Simulation summary

r2SCAN predicts that Fe5B6 (space group Cmmm, orthorhombic) has a max. atomic moment of 1.90 Bohr magnetons, a saturation magnetization of 1.22 T, a Fermi-level spin polarization magnitude of 44 % and a ferromagnetic stabilization energy relative to the lowest competing magnetic order of 7 meV per magnetic atom.

r2SCAN gives Ca4Ga5As (space group Cm) a max. atomic moment of 0.03 Bohr magnetons, a saturation magnetization of 0.02 T and a Fermi-level spin polarization magnitude of 38 %.

r2SCAN gives Rb4MgTi4Te9 (space group R3m, rhombohedral) a max. atomic moment of 1.00 Bohr magnetons, a saturation magnetization of 0.00 T, a Fermi-level spin polarization magnitude of 99 % and a ferromagnetic stabilization energy relative to the lowest competing magnetic order of -6 meV per magnetic atom.

r2SCAN gives Ti6GaC (space group R-3) (remark: the magnetic order is undecided) a max. atomic moment of 0.09 Bohr magnetons, a saturation magnetization of 0.10 T, a Fermi-level spin polarization magnitude of 8 % and a ferromagnetic stabilization energy relative to the lowest competing magnetic order of 3 meV per magnetic atom.

r2SCAN gives Mg2Cr5C3 (space group R3m, rhombohedral) a max. atomic moment of 2.03 Bohr magnetons, a saturation magnetization of 0.19 T and a Fermi-level spin polarization magnitude of 5 %.

r2SCAN predicts that HfTa5Ni6Al6 (space group Cm) (remark: the magnetic order is undecided) has a max. atomic moment of 0.41 Bohr magnetons, a saturation magnetization of 0.00 T, a Fermi-level spin polarization magnitude of 0.00 % and a ferromagnetic stabilization energy relative to the lowest competing magnetic order of -1 meV per magnetic atom.

Measurements on FeO (Fm-3m) find an ordered moment of 4.03 μB (for Fe, for the composition Fe₀.₉₉O, at 8 K, by neutron diffraction, on a powder). r2SCAN+U gives FeO (space group I4_1/acd, tetragonal) a max. atomic moment of 3.38 Bohr magnetons, a saturation magnetization of 0.00 T and a ferromagnetic stabilization energy relative to the lowest competing magnetic order of -74 meV per magnetic atom.

r2SCAN predicts that Sc5Sb3 (space group P6_3/mcm, hexagonal) (remark: the magnetic order is undecided) has a max. atomic moment of 0.36 Bohr magnetons, a saturation magnetization of 0.08 T, a Fermi-level spin polarization magnitude of 1 % and a ferromagnetic stabilization energy relative to the lowest competing magnetic order of 2 meV per magnetic atom.

r2SCAN gives V3BO (space group Cmcm, orthorhombic) (remark: the magnetic order is undecided) a max. atomic moment of 1.26 Bohr magnetons, a saturation magnetization of 0.00 T and a Fermi-level spin polarization magnitude of 0.00 %.

r2SCAN gives TcFe2B (space group Cmcm) a max. atomic moment of 2.40 Bohr magnetons, a saturation magnetization of 0.00 T, a Fermi-level spin polarization magnitude of 0.00 % and a ferromagnetic stabilization energy relative to the lowest competing magnetic order of -74 meV per magnetic atom.

r2SCAN+U gives LaMnRhO4 (space group P-1) a max. atomic moment of 3.28 Bohr magnetons, a saturation magnetization of 0.00 T and a ferromagnetic stabilization energy relative to the lowest competing magnetic order of -28 meV per magnetic atom.

r2SCAN predicts that KSbO3-type Bi3Os3O11 (remark: the magnetic order is undecided) has a max. atomic moment of 0.47 Bohr magnetons, a saturation magnetization of 0.04 T, a Fermi-level spin polarization magnitude of 27 % and a ferromagnetic stabilization energy relative to the lowest competing magnetic order of -9 meV per magnetic atom.